Computed values

cubic PbS(100)/orthorhombic PbZrO3(001) heterojunction
functional: r2SCAN+rVV10 with HSE06 band edges
valence offset (film less substrate): 1.73 eV

Ta6NbRu (I4/mmm)
functional: r2SCAN
colour CIELAB (L*): 80
colour CIELAB (a*): 0.00
colour CIELAB (b*): 2
colour CIELAB (C*): 2

SnPt4Ni3 (I4/mmm)
functional: r2SCAN
log moment slope with log volume: 1.68
hydrostatic bulk modulus: 215 GPa

TiMnGe2 (Pbam)
functional: r2SCAN+DMFT at 600 K with a fixed double counting
magnetic ions' share of the states at the poorer edge of the gap by DMFT, taken as 0 if there is no gap or a wide band sets it: 0.00 %

EuZnIO6 (P312)
functional: r2SCAN shifted to the HSE06 gap
refractive index at 589 nm (across c): 2.19
refractive index at 589 nm (along c): 2.17

B3Se (P-3m1)
functional: r2SCAN+rVV10
shear modulus: 38 GPa
Young's modulus: 91 GPa

InSr3 (P63/m)
functional: PBEsol
density: 3.83 g/cm³
energy above competing phases: 13 meV/atom
states at Fermi level: 0.78 per eV per atom

Ga2AlP2Bi (I-4m2)
functional: PBEsol
lowest optical phonon at the zone centre (negative if imaginary): 42.43 cm⁻¹

NiCoZrSi2 (I-4m2), -1% axial strain in the [001] direction
functional: LDA
density of states within about 0.2 eV of the Fermi level: 0.673 states/eV per atom
spin polarisation near the Fermi level: -3.45 %
largest spin moment on one atom: 0.490 μB

(001)-oriented HfCaSi2O7 surface (C2), top layer a half-occupied layer of O, then Si
functional: r2SCAN
outer atoms move out from slab middle (O): 1.07 Å

AlGa6Li (P4/mmm), under 10 GPa pressure
functional: LDA
volume: 14.5 Å³ per atom

AlGa6In2 (Cmmm)
functional: r2SCAN
states at the Fermi level per eV per atom of its element (In 5s): 0.15
states at the Fermi level per eV per atom of its element (In 5p): 0.19
states at the Fermi level per eV per atom of its element (Ga 4s): 0.092
states at the Fermi level per eV per atom of its element (Ga 4p): 0.31
states at the Fermi level per eV per atom of its element (Al 3p): 0.19

PtSe6Br2 (P-1)
functional: r2SCAN+rVV10
lowest optical phonon at the zone centre (negative if imaginary): 51.10 cm⁻¹

GaAgSiO5 (P1)
functional: r2SCAN
volume: 13.2 Å³ per atom

Sr2InO3H (I4mm)
functional: PBEsol
remark: without LO-TO splitting
highest zone-center phonon frequency: 999 cm⁻¹

MoFe4 (I4/m)
functional: r2SCAN
bulk modulus: 198 GPa

Zn3Mg3Ca (P63/m)
functional: r2SCAN
quadrupole coupling size (Mg): 1.48 MHz
highest NQR line (Mg): 0.426 MHz
field gradient Vzz (Zn): 4.97 ×10²¹ V/m²
field gradient's asymmetry (Zn): 0.64
quadrupole coupling size (Zn): 14.6 MHz
highest NQR line (Zn): 4.11 MHz

PaRb2Po3 (C2/m)
functional: r2SCAN+rVV10
formation energy: -1.00 eV per atom

copper molybdate-III (P-1)
functional: r2SCAN
largest spin moment within a sphere: 0.65 μB

CoZnMg14O16 (Pmmm)
functional: r2SCAN+U
electron density of states mass: 19 m_e
effective density of conduction states at 300 K: 2.1e+21 per cm³
distance to the next conduction band of its spin: 0.67 eV
hole mass: 1.8 m_e
hole density of states mass: 3.1 m_e
effective density of valence states at 300 K: 1.4e+20 per cm³

PtUGe (P-62m)
functional: HSE06
density of states within about 0.2 eV of the Fermi level: 0.516 states/eV per atom
spin polarisation near the Fermi level: 29.85 %
largest spin moment on one atom: 2.080 μB

C8H10MnN12 (P-1)
functional: r2SCAN+rVV10
Curie Weiss temperature: 33 K

vacancy-ordered double perovskite Cs2SnBr6 (Fm-3m)
functional: r2SCAN+rVV10
shear modulus: 8.5 GPa
Young's modulus: 21.5 GPa
Poisson ratio: 0.26
density: 4.58 g/cm³
hydrostatic bulk modulus: 15.2 GPa
universal anisotropy index: 0.65
experimental value: bulk modulus 11 GPa (powder, synchrotron X-ray diffraction to 20 GPa)

GaMnGe (I4/mmm)
functional: r2SCAN
states at the Fermi level per eV per atom of its element (Mn 3d): 0.91
states at the Fermi level per eV per atom of its element (Ga 4s): 0.061
states at the Fermi level per eV per atom of its element (Ga 4p): 0.22
states at the Fermi level per eV per atom of its element (Ge 4s): 0.056
states at the Fermi level per eV per atom of its element (Ge 4p): 0.27

Ba7Ta2Nb4O21 (R-3m)
functional: r2SCAN
states at the Fermi level: 0.14 per eV per atom

SnMgAg2Te4 (I-42m)
functional: r2SCAN + spin-orbit coupling
remark: The undoped crystal's own electrons and holes change the coefficient by 10 μV/K or more up to 10¹⁹ per cm³ at 600 K and up to 10¹⁹ at 900 K, and the second set's often at heavier doping and lower temperature too. Those values, of which some even have their sign reversed, hang on the gap, and on giving electrons and holes the same relaxation time. r2SCAN usually makes a gap too narrow. HSE06 gives these bands a gap of 0.64 eV
undoped Seebeck coefficient (a, 300 K): -289 μV/K
undoped Seebeck coefficient (a, 600 K): -156 μV/K
undoped Seebeck coefficient (a, 900 K): -93 μV/K
undoped Seebeck coefficient (c, 300 K): -319 μV/K
undoped Seebeck coefficient (c, 600 K): -115 μV/K
undoped Seebeck coefficient (c, 900 K): -1 μV/K

Bi2CuSbO6 (P21/c), Nd on Bi's site, in the growth that favours it most
functional: r2SCAN with HSE06 band edges
remark: further charges may be stable
formation energy with Fermi level at valence band top (charge 0): -0.01 eV

YAs3O9 (Cc)
functional: r2SCAN
remark: without LO-TO splitting
highest zone-center phonon frequency: 1019 cm⁻¹

Ga3AlSb2As2 (Fmm2)
functional: PET-OMat-S (machine-learned potential)
lowest optical phonon at the zone centre (negative if imaginary): 67.96 cm⁻¹

TiSnO3 (P21/m), Sn vacancy
functional: HSE06
transition level above valence band (0/-2): 0.94 eV
transition level below conduction band (0/-2): 2.14 eV

AlPtMg (Pnma)
functional: r2SCAN
states at the Fermi level: 0.33 per eV per atom

Sn2Zr3Hf (P-4m2)
functional: r2SCAN
states at Fermi level with spin-orbit coupling: 0.66 per eV per atom